Computed values

When InP (F-43m) is measured, the Poisson's ratio is 0.36, the microindentation hardness is 5.3 GPa, the longitudinal speed of sound is 5.13 km/s, the transverse speed of sound is 3.103 km/s (zincblende, 300 K, one of two shear modes) and the Debye temperature is 321 K (zincblende, 0 K). DFT (PBEsol) gives cubic indium phosphide in #216 a ν_H of 0.292, an empirically estimated Vickers hardness of 4.838 GPa, an isotropic aggregate V_P of 4.790 km s⁻¹, a S-wave velocity of the polycrystalline material of 2.595 km s⁻¹ and a Θ_D (elastic) of 293.1 K.

As measured, RbBr (Fm-3m) has a Poisson's ratio of 0.297 (rock salt, single crystal, 300 K, Hill average of measured single-crystal constants, ultrasonic pulse), a longitudinal speed of sound of 2.591 km/s (isotropic speed), a transverse speed of sound of 1.382 km/s (NaCl structure, polycrystal, derived from elastic constants and density, VRH average) and a Debye temperature of 130 K (calorimetric, fit at T near theta/2). DFT (PBEsol) predicts that rocksalt rubidium bromide has a ν_H of 0.287, an isotropic aggregate V_P of 2.603 km s⁻¹, a S-wave velocity of the polycrystalline material of 1.424 km s⁻¹ and a Θ_D (elastic) of 138.2 K.